Simulation summary

* InO$_4$W (Cmmm): r2SCAN+U (remark: Two compounds that might be among its lowest competing phases, W8O21 (from the Materials Project, space group Pbam, with 116 atoms in its primitive cell) and W25O73 (from the Materials Project, space group P2/c, with 196 atoms in its primitive cell), went uncalculated, so the energy above the hull may be too low) E_above_hull 0.0 meV atom⁻¹